Experimentally, PdTe2 (P-3m1) has a volume of 23.90 Å³/atom (113 K, diffraction). 1T-PdTe2 was studied in SCAN, where its mean atomic volume equals 24 Å^3/atom. Within LDA, ScCu2Si2 (I4/mmm, tetragonal) is found to have a mean atomic volume of 14 Å^3/atom. In experiments on RuS2 (Pa-3), the volume is 14.72 Å³/atom (diffraction). Within r2SCAN, RuS2 (I-4m2, tetragonal) is found to have a mean atomic volume of 18 Å^3/atom. Within r²SCAN+rVV10, Cd3SnSe5 (C222, orthorhombic) is found to have a mean atomic volume of 28 Å^3/atom. Pb2TeBr2 (P-3m1) was studied in r²SCAN+rVV10, where its mean atomic volume equals 35 Å^3/atom. Experiment gives unstrained NiSi2 (Fm-3m) a volume of 13.17 Å³/atom (diffraction). NiSi2 (Fm-3m, cubic) (-1.5% uniaxial strain along [001]) was studied in PBE, where its mean atomic volume equals 13 Å^3/atom. LuOs2Si2 (I4/mmm, tetragonal) was studied in r2SCAN, where its mean atomic volume equals 16 Å^3/atom. As measured, YB2 (P6/mmm) has a volume of 11.98 Å³/atom (diffraction). AlB2-type YB2 (P6/mmm) was studied in PBEsol, where its mean atomic volume equals 12 Å^3/atom. Within r2SCAN, ScTiSe2 (P-3m1) is found to have a mean atomic volume of 20 Å^3/atom. Within HSEsol, Rb2Be3TeSe3 (Cc, monoclinic) is found to have a mean atomic volume of 24 Å^3/atom. Within r²SCAN+rVV10, SrInI (P-3m1, trigonal) is found to have a mean atomic volume of 39 Å^3/atom. Within r2SCAN, Ba7Hf6TiO21 (R-3) is found to have a mean atomic volume of 14 Å^3/atom.